Within r²SCAN, Sc2GeAs [Cmcm] is found to have a number of electrons in occupied 3d states per Sc atom of 1.9, a centre of gravity of the occupied Sc 3d states with respect to the Fermi energy of -2.24 eV, a number of electrons in occupied 4s states per Ge atom of 1.4, a centre of gravity of the occupied Ge 4s states with respect to the Fermi energy of -8.85 eV, a number of electrons in occupied 4p states per Ge atom of 3.1 and a centre of gravity of the occupied Ge 4p states with respect to the Fermi energy of -2.93 eV. Within r²SCAN, Al3O4F [Cc] is found to have a bulk modulus K of 204 GPa. SnV4O12 [P-1] was studied in HSE06, where its calculated direct band gap equals 4.03 eV. Within r²SCAN, Sc6Cu2O(100) surface [P21/c] is found to have an electron work function of 3.5 eV. Y2As4O9(010) surface [P-1] (O termination above Y) was studied in r²SCAN, where its surface energy equals 0.8 J m-2. B6O [R-3m] was studied in revTPSS, where its formation energy equals -0.7 eV per atom. Within r2SCAN+rVV10, CaSb2F12 [C2] is found to have a convex hull distance ΔE_hull of 7 meV per atom, a crystal binding energy relative to isolated atoms of 4.10 eV per atom, a crystallographic density Dx of 4.03 g/cc and a ΔHf (incl. SOC) of -2.869 eV per atom. Within r²SCAN, CsRbAu2Br2F4 [Cm] (cell parameters taken from CsRbAu2Cl2F4) is found to have a lowest zone-center optical phonon frequency (negative if imaginary) of 27.60 cm⁻¹. Within SevenNet-l3i5+D3(BJ) (machine-learned potential), AlGaS2Te [Pmm2] is found to have a cell volume per atom of 25 Å³ per atom. Within r2SCAN+rVV10 shifted to the HSE06 gap, C17H19IrOS [P-1] is found to have a static refractive index n(0) of 1.89, a high-frequency dielectric constant of 3.59, a refractive index at a wavelength of 589 nm of 1.96, a static electronic birefringence of 0.158, a birefringence at 589 nm of 0.174 and a V-number of 15. Within r²SCAN, Pt5InBi [P4/mmm] is found to have a magnitude of e²qQ/h at the Bi site of 109 MHz and a highest NQR transition frequency for Bi of 18.1 MHz. Within r2SCAN+rVV10, C3H4N3ORbS3 [P-1] is found to have a calculated direct band gap of 2.46 eV. Within TPSSh, ZnCd2Te3 [P3m1] is found to have a calculated minimum direct band gap of 1.455 eV. Within HSE06, KAg2MnBr8 [P-1] is found to have a calculated direct band gap of 0.48 eV. Within r²SCAN, Cu4GaGe3 [R3] is found to have an average DOS within approximately ±0.2 eV of the Fermi level of 0.305 states/eV per atom. Within SevenNet-0 (machine-learned potential), S replacing O (6-fold site) in Ca6PtO8 [Fm-3m] (site fraction 1/32) is found to have a substitution energy E_sub of 3.9 eV. When MoSeS (P3m1) is measured, the band gap is 1.96 eV (film, 1 layer, 13 K, scanning tunnelling spectroscopy). MoSeS [P-3m1] was studied in HSE06, where its calculated electronic band gap equals 1.0 eV. TlInSb4 [P6/mmm] (superlattice, 2/2 stacking) was studied in TPSS (remark: doubtful: it includes the strain energy of another functional's geometry), where its formation energy equals 0.0 eV per atom. C16H14N2NiO5 [P-1] was studied in r2SCAN+rVV10, where its mean Bader basin volume V_Bader of N equals 12.7 Å^3, its mean Bader basin volume V_Bader of H equals 5.6 Å^3, its mean Bader basin volume V_Bader of Ni equals 9.2 Å^3, its mean Bader basin volume V_Bader of C equals 9.3 Å^3 and its mean Bader basin volume V_Bader of O equals 16.1 Å^3. Mg4CdZnO6 [P-3m1] was studied in r²SCAN, where its formation energy equals -2.5 eV per atom. Within r2SCAN+rVV10, AgHgPS4 [I-4] is found to have a formation energy of -0.3 eV per atom. Within r²SCAN, Hf2MoCr3 [R-3m] (remark: metallic, and in good metals electrons carry most of the heat) is found to have a bulk-to-shear modulus ratio of 1.80, a longitudinal speed of sound of 4.21 km s⁻¹, a transverse elastic wave velocity vt of 2.38 km s⁻¹, an average sound speed v_avg of 2.65 km s⁻¹, a Debye temp. of 313 K and an amorphous limit of the lattice thermal conductivity of 0.79 W m-1 K-1. single-layer zirconium nitride chloride contacted by nickel (100) was studied in r2SCAN+rVV10, where its work of separation without relaxation equals 0.529 J m-2, its monolayer–substrate separation equals 2.463 Å, its work function Φ of the contact equals 5.071 eV and its change in vacuum level upon adsorption of the 2D material equals -0.416 eV. Within HSE06, RhNiZnGa [F-43m] is found to have a cell volume per atom of 13 Å³ per atom. Within r2SCAN+rVV10, ScPSe3S [P-1] is found to have a Vzz at the S nucleus of 17.1 ×10²¹ V/m², a sulfur electric field gradient (EFG) asymmetry parameter of 0.20, a magnitude of e²qQ/h at the S site of 28.6 MHz and a highest NQR transition frequency for S of 14.4 MHz. Within r2SCAN+rVV10, Rb2Y2Te3S [P3m1] is found to have a me* of 0.55 m_0. InAlS3 [Cmc21] was studied in r²SCAN (remark: signs depend on the cell's orientation), where its frequency-doubling coefficient d33 equals 9.61 pm/V, its frequency-doubling coefficient d31 equals -2.25 pm/V and its frequency-doubling coefficient d32 equals -0.50 pm/V. Within r2SCAN+rVV10, Sr3SbN [P63/mmc] (300 K) is found to have a cutoff frequency for 50% of the phonon heat transport in 100 nm grains of 69 cm⁻¹ and a cutoff frequency for 90% of the phonon heat transport in 100 nm grains of 341 cm⁻¹. Tl6Si2O7 [P-3] was studied in HSE06, where its calculated direct band gap equals 2.20 eV and its calculated fundamental gap including spin–orbit effects equals 2.08 eV. Within r2SCAN + SOC, p-type carriers in Cd2GeAs4 [Pnma] (remark: The undoped crystal's own electrons and holes change the coefficient by 10 μV/K or more up to 10¹⁸ per cm³ at 600 K and up to 10¹⁹ at 900 K, and the second set's often at heavier doping and lower temperature too. Those values, of which some even have their sign reversed, hang on the gap, and on giving electrons and holes the same relaxation time. r2SCAN usually makes a gap too narrow. HSE06 gives these bands a gap of 0.66 eV) is found to have an absolute Seebeck coefficient S(T = 300 K) at doping level N = 1e+18 cm⁻³ of 419 uV/K, an absolute Seebeck coefficient S(T = 300 K) at doping level N = 1e+19 cm⁻³ of 226 uV/K, an absolute Seebeck coefficient S(T = 300 K) at doping level N = 1e+20 cm⁻³ of 77 uV/K and an absolute Seebeck coefficient S(T = 300 K) at doping level N = 1e+21 cm⁻³ of 39 uV/K. ScMn2(112) surface [Cmcm] was studied in r²SCAN, where its electron work function equals 3.6 eV. SrPdCuAl(10-14) surface [R3m] (half a plane of Cu termination above Pd) was studied in r²SCAN, where its electron work function equals 3.6 eV.